{"formula": "ZnSe0.927O0.073", "sg": "F-43m", "case": "random alloy", "xc": "r2SCAN", "volume [Å³ per atom]": 21.7}
{"formula": "Al3U", "sg": "Pm-3m, #221", "case": "+0.75% uniaxial strain parallel to [001]", "measured": "unstrained Al3U (Pm-3m): volume = 19.23 Å³/atom (diffraction)", "xc": "r2SCAN", "remark": "not the ground state", "volume [Å³ per atom]": 19.8}
{"formula": "Ge2ON2", "sg": "C2/c, #15", "measured": "Ge2ON2 (Cmc21): volume = 13.68 Å³/atom (diffraction)", "xc": "r2SCAN", "volume [Å³ per atom]": 14.7}
{"formula": "TaZrC", "sg": "P2_1/m, #11", "xc": "HSE06", "volume [Å³ per atom]": 15.2}
{"formula": "Ca3PdCu", "sg": "P21/m", "xc": "optB88-vdW", "volume [Å³ per atom]": 25.4}
{"formula": "cristobalite-type AlPO4", "sg": "I-4", "case": "+0.75% uniaxial strain along [100]", "measured": "unstrained AlPO4 (P3221): volume = 12.88 Å³/atom (298 K, diffraction)", "xc": "N12-SX", "volume [Å³ per atom]": 16.9}
{"formula": "TiZr4Pb5O15", "sg": "Cm, #8", "xc": "r2SCAN", "volume [Å³ per atom]": 14.4}
{"formula": "PuNaCl5", "sg": "C2/c, #15", "xc": "r2SCAN+U", "volume [Å³ per atom]": 28.4}